Simulation summary

ZrVO₄ (space group #12); r2SCAN+U (remark: without LO-TO splitting); highest phonon wavenumber at q = 0 (without LO–TO splitting): 887 cm-1
8H-SiC, -1.5% uniaxial strain along [0001]; PBEsol (remark: without LO-TO splitting); highest phonon wavenumber at q = 0 (without LO–TO splitting): 962 cm-1; vs experiment: unstrained SiC (3-layer polytype, F-43m): highest zone-centre phonon 795 cm⁻¹ (Raman)
Ca2AuN (space group R3m); r²SCAN (remark: has imaginary modes; without LO-TO splitting); highest phonon wavenumber at q = 0 (without LO–TO splitting): 402 cm-1
chalcopyrite CuAlSe₂; r²SCAN (remark: without LO-TO splitting); highest phonon wavenumber at q = 0 (without LO–TO splitting): 367 cm-1
Pb2VO4 (space group I4/mmm); PBEsol (remark: without LO-TO splitting); highest phonon wavenumber at q = 0 (without LO–TO splitting): 525 cm-1
D022 MoNi₃ (space group #139); PBEsol (remark: without LO-TO splitting); highest phonon wavenumber at q = 0 (without LO–TO splitting): 265 cm-1
Mn₆N (space group #162); r²SCAN (remark: without LO-TO splitting); highest phonon wavenumber at q = 0 (without LO–TO splitting): 668 cm-1
CsAgPo (space group #129); LDA (remark: without LO-TO splitting); highest phonon wavenumber at q = 0 (without LO–TO splitting): 101 cm-1